Simulation summary

We ran PBEsol+DMFT on TaTiSi (space group P4/nbm) (2 + 2 superlattice) and found that its electronic heat capacity coefficient is 3.423 mJ/(mol K²).
We ran PBEsol+DMFT on PdS₂ (space group No. 58) and found that its electronic heat capacity coefficient is 4.347 mJ/(mol K²).
We ran PBEsol+DMFT on HfTiNbMn₃ (space group No. 139) and found that its electronic heat capacity coefficient is 25.140 mJ/(mol K²).
We ran PBEsol+DMFT on MoP (space group P-6m2) (+3.6% shear strain between [11-20] and [0001]) and found that its electronic heat capacity coefficient is 2.000 mJ/(mol K²). In experiments on MoP (P-6m2), the Sommerfeld coefficient is 2.38 mJ/(mol K²) (from the heat capacity, on a single crystal).
When Pt₂PdCu₃ (space group No. 123) is calculated with PBEsol+DMFT, the electronic heat capacity coefficient is 10.812 mJ/(mol K²).
When Ti₃NiS₆ (space group No. 148) (+0.8% (0001) biaxial strain) is calculated with PBEsol+DMFT, the electronic heat capacity coefficient is 12.29 mJ/(mol K²). Experimentally, unstrained Ni0.3333TiS2 (alloy) has a Sommerfeld coefficient of 10 mJ/(mol K²).
When TiCo₅ (space group No. 8) (-0.75% (010) biaxial strain) is calculated with PBEsol+DMFT, the electronic heat capacity coefficient is 52.710 mJ/(mol K²).
We ran PBEsol+DMFT on TiSe (space group No. 62) and found that its electronic heat capacity coefficient is 3.222 mJ/(mol K²).
When Mg₂RuInGa₂ (space group No. 12) is calculated with PBEsol+DMFT, the electronic heat capacity coefficient is 5.796 mJ/(mol K²).
When Zr2Ti2Fe2As3 (space group Ima2) is calculated with PBEsol+DMFT, the electronic heat capacity coefficient is 17.289 mJ/(mol K²).
When Cu2VTeS3 (space group Cm) (+1.5% biaxial strain in the (001) plane) is calculated with PBEsol+DMFT, the electronic heat capacity coefficient is 11.095 mJ/(mol K²).
We ran PBEsol+DMFT on BaMg2LaNi (space group P4/mmm) and found that its electronic heat capacity coefficient is 7.350 mJ/(mol K²).
When YNiSiN (space group No. 129) is calculated with PBEsol+DMFT, the electronic heat capacity coefficient is 4.368 mJ/(mol K²).
We ran PBEsol+DMFT on Zr₃RhGa₃Ge₂ (space group No. 189) and found that its electronic heat capacity coefficient is 19.431 mJ/(mol K²).
When ZrTiC2 (space group P-3m1) is calculated with PBEsol+DMFT, the electronic heat capacity coefficient is 1.352 mJ/(mol K²).
When V₃Cr₃Sb₂ (space group No. 155) (in the V₃Mo₃Sb₂ lattice) is calculated with PBEsol+DMFT, the electronic heat capacity coefficient is 33.888 mJ/(mol K²).
We ran PBEsol+DMFT on the (10-11) facet of Rh₄Co (space group No. 166) (d_slab = 6.9 Å) and found that its electronic heat capacity coefficient is 47.495 mJ/(mol K²).
When Nb₂MoZn (space group No. 123) ([110] axis strained uniaxially by -2.25%) is calculated with PBEsol+DMFT, the electronic heat capacity coefficient is 4.748 mJ/(mol K²).
When Y₂Zn₂NiPtGe₄ (space group No. 21) is calculated with PBEsol+DMFT, the electronic heat capacity coefficient is 5.76 mJ/(mol K²).
We ran PBEsol+DMFT on BaNi (space group P63/mmc) (remark: doubtful: the k-mesh, or the interpolation on it, may be too coarse) and found that its electronic heat capacity coefficient is 3.622 mJ/(mol K²).
We ran PBEsol+DMFT on infinite-layer SrCuO₂ (space group No. 123) and found that its electronic heat capacity coefficient is 2.716 mJ/(mol K²).
We ran PBEsol+DMFT on the (001) facet of Pd₄Ag₅ (space group No. 139) (d_slab = 4.0 Å) and found that its electronic heat capacity coefficient is 5.787 mJ/(mol K²).
We ran PBEsol+DMFT on B11 TiAu ([001] axis strained uniaxially by +0.8%) and found that its electronic heat capacity coefficient is 2.920 mJ/(mol K²).
We ran PBEsol+DMFT on TaMoC₂ (space group No. 187) (shear strain of +6.75% between the [0001] and [11-20] directions) and found that its electronic heat capacity coefficient is 4.844 mJ/(mol K²).